Calculated properties

Ag2 As2 Ba1 Ca1 (P-3m1, No. 164), (11-20) in-plane biaxial strain of -1% | PET-MAD-S 1.6 (machine-learned potential) | lowest zone-center optical phonon frequency (negative if imaginary): 57.46 1/cm
Cu5 Ga1 Ni2 (Pbam, No. 55) | r²SCAN | average QTAIM charge of Ni: -0.13 e | average QTAIM charge of Cu: -0.02 e | average QTAIM charge of Ga: 0.34 e
Ca1 O6 Te1 Ti1 (P-31c, No. 163) | r²SCAN | u_rms,∥c(O, 298 K): 0.088 Å | √⟨u_⊥c²⟩ of O at 298 K: 0.083 Å
Bi2 O2 Te1 (I4/mmm, No. 139), +2.4% biaxial strain in (100), no Poisson relaxation | r²SCAN | mean density of states in a window of roughly ±0.2 eV centred on E_F: 0.039 states/eV per atom | strain energy: 11.34 meV atom⁻¹ | average in-plane stress (tensile positive): 3.720 GPa
Nb4FeCu (P4/mbm), 2 + 2 superlattice | MS-PBEl | calculated band gap: 0.00 eV
LiAuS (Cmme) | GGA-PBEsol | cell volume per atom: 18.6 A^3/atom; vs expt.: LiAuS (Fddd): volume 18.69 Å³/atom (153 K, diffraction)
As1 Cs2 Li1 O4 (Cmc2_1, No. 36) | r²SCAN | n_a: 1.664 | n_b: 1.656 | refractive index n_c (E ∥ c): 1.657
F4 O1 Zn3 (Cc, No. 9) | r²SCAN | elastic stiffness C11: 134 GPa | elastic stiffness C12: 100 GPa | elastic stiffness C13: 90.5 GPa | elastic stiffness C22: 158 GPa | elastic stiffness C23: 77.2 GPa | elastic stiffness C33: 137 GPa